DFT results

PBEsol gives lonsdaleite Si (under uniaxial strain of +1.5% in the [11-20] direction) (remark: doubtful: the gap is so narrow that the bands may be crossed or inverted) a calculated smallest direct gap of 0.779 eV. Measurements on unstrained Si (Fd-3m) find a smallest direct gap of 3.4 eV (300 K).

HSE06@PBE gives zinc-blende ZnS (F-43m) (+0.5% uniaxial strain along [111]) a calculated energy band gap of 3.4 eV. Measurements on unstrained ZnS (β, F-43m) find a band gap of 3.6 eV (0 K).

r²SCAN gives NaSrAs (P-62m) a volume of 27 A^3/atom. When it is measured, the volume is 27.04 Å³/atom (diffraction).

PBEsol predicts that NaCl-type CaSe (+2.4% (001) biaxial strain) has a volume of 26 A^3/atom.

r²SCAN gives the (001) surface of Nd4O4Se3 (Amm2) an E_surf of 0.8 J m⁻².

r²SCAN+rVV10 gives La2O(IO3)(IO4) (Pc) a total (electronic + ionic) dielectric constant of 29.

r²SCAN gives KAsH2 (P21/m) a net magnetization of 0.0 Bohr magnetons per atom.

r²SCAN+rVV10 gives NbNBr2 (Imm2) a mass per unit volume of 4.60 g cm⁻³ and an E_coh per atom of 4.40 eV per atom.